Computed values

## BaS3 (space group Aea2)
hybrid DFT (HSE06) results
theoretical minimum direct band gap: 2.11 eV
lab value: BaS3 (P-421m): optical gap = 2.6 eV (give or take 0.1, at room temperature, from a Tauc plot of transmittance, on a polycrystalline film)